Within DFT-r2SCAN, Al2O3 (alumina) in C2/m is found to have a theoretical minimum direct band gap of 5.52 eV. Experimentally, Al2O3 (R-3c) has a band gap of 8.8 eV.

C16H10BrNO3 in P-1 was studied in r2SCAN+rVV10, where its theoretical minimum direct band gap equals 2.17 eV.

NiAu2AlO6 in C2/c was studied in r2SCAN+U, where its theoretical minimum direct band gap equals 1.01 eV and its bandgap calculated with spin–orbit coupling (SOC) equals 0.96 eV.

C12H17Cl2NO4 in P-1 was studied in DFT-HSE06, where its theoretical minimum direct band gap equals 2.17 eV and its bandgap calculated with spin–orbit coupling (SOC) equals 2.14 eV.

Within r2SCAN+rVV10, Cd3TeSe2 in Fdd2 is found to have a theoretical minimum direct band gap of 0.99 eV.

Within r2SCAN+U, Nd5Co2O12 in P1 (remark: 4f levels left out) is found to have a theoretical minimum direct band gap of 0.79 eV.

H2SO4 (sulfuric acid) in P21/c was studied in DFT-HSE06, where its theoretical minimum direct band gap equals 8.44 eV and its bandgap calculated with spin–orbit coupling (SOC) equals 8.39 eV.

Ba4Nb2TeO12 in R3m was studied in GW (G0W0@r2SCAN), where its theoretical minimum direct band gap equals 5.00 eV, its spectral weight of the quasiparticle peak at the VBM equals 0.76, its spectral weight of the quasiparticle peak at the CBM equals 0.79, its bandgap calculated with spin–orbit coupling (SOC) equals 4.96 eV and its theoretical lowest direct energy gap with spin–orbit effects equals 4.98 eV.